formula & space group & system & measured & method & result \\
\hline
Ca$_4$Bi$_4$O$_8$IBr$_3$ & Cm & -1% biaxial strain in the (010) plane & - & HSE06 & calculated direct band gap 4.372 eV \\
potassium gold germanide (K$_4$Au$_7$Ge$_2$) & R$\bar{3}$m & - & volume 25.47 Å³/atom (diffraction) & r2SCAN & volume per atom 26 Å³/atom \\